| Crystal | Symmetry | Case | Theory | Computed band gap E$_g$ [eV] | measured |
|---|---|---|---|---|---|
| rhombohedral ordered Si$_{0.5}$Ge$_{0.5}$ | R3 | at 7.5 GPa | HSE06 | 0.0 | Si0.5Ge0.5 (alloy, amorphous): optical gap 1.43 eV (film, hydrogenated a-Si,Ge:H, about 50 at.% Ge, magnetron sputtered, Tauc plot) |
| trigonal NaLiMnTe$_2$ | P3m1 | - | HSE06 | 2.6 | - |
| tetragonal In$_9$Ga$_2$Bi | P4/mmm | - | r2SCAN | 0.0 | - |
| tetragonal Be$_5$PtTe$_6$ | P4$_2$/mmc | - | HSE06 | 0.8 | - |
| rhombohedral NiSnF$_6$ | R$\bar{3}$ | - | HSE06 | 5.4 | - |
| orthorhombic In$_4$Se$_3$ (tetraindium triselenide) | Pnnm | - | HSE06 | 0.6 | band gap 0.65 eV |
| orthorhombic SrTaNO$_2$ | Ima2 | -1.5% isotropic strain within the (001) plane | CAM-B3LYP | 4.5 | unstrained SrTaNO2 (tetragonal perovskite, I4/mcm): band gap 2.1 eV (powder, diffuse reflectance) |
| takedaite (calcium orthoborate) | - | - | HSE06 | 6.8 | - |